Simulation summary

Formula  Space group  System  Functional  Result  expt.
MgZr4O9  C2/m, #12  -  hybrid DFT (HSE06)  calculated minimum direct energy gap 5.37 eV; calculated band-gap energy (incl. SOC) 5.31 eV  -
WSb2O6  Aea2, #41  no spin  DFT (r2SCAN)  calculated minimum direct energy gap 2.03 eV  WSb2O6 (P-1): band gap = 2.42 eV (nanostructure, UV-vis absorption edge of a suspension)
Na3Y3MnS8  R-3m, #166  -  hybrid DFT (HSE06)  calculated minimum direct energy gap 1.44 eV  -
ZnCl2  Pna21  -  r2SCAN+rVV10  calculated minimum direct energy gap 4.61 eV  -
stannite Cu2BeSnS4  -  -  hybrid DFT (HSE06)  calculated minimum direct energy gap 1.16 eV  -
CuInI4  I-4, #82  -  hybrid DFT (HSE06)  calculated minimum direct energy gap 2.42 eV; calculated band-gap energy (incl. SOC) 2.16 eV; calculated smallest same-k valence-to-conduction gap with SOC 2.16 eV  -
CuAs2  P21/c, #14  -  hybrid DFT (HSE06)  calculated minimum direct energy gap 1.21 eV; calculated band-gap energy (incl. SOC) 1.08 eV  -
C15H15N5O2  P-1, #2  -  hybrid DFT (HSE06)  calculated minimum direct energy gap 2.07 eV; calculated band-gap energy (incl. SOC) 2.07 eV  -
Mg4Ni3Ga2O10  C2  -  hybrid DFT (HSE06)  calculated minimum direct energy gap 4.65 eV; mass per unit volume 5.24 g/cm³  -
C5H8N2O2  Pnma, #62  -  hybrid DFT (HSE06)  calculated minimum direct energy gap 3.82 eV; calculated band-gap energy (incl. SOC) 3.79 eV  -
Ga2SBr2  P21/m  -  r2SCAN+rVV10  calculated minimum direct energy gap 3.22 eV  -
TlSr2MoReTcO12  C2/c, #15  -  hybrid DFT (HSE06)  calculated minimum direct energy gap 1.98 eV  -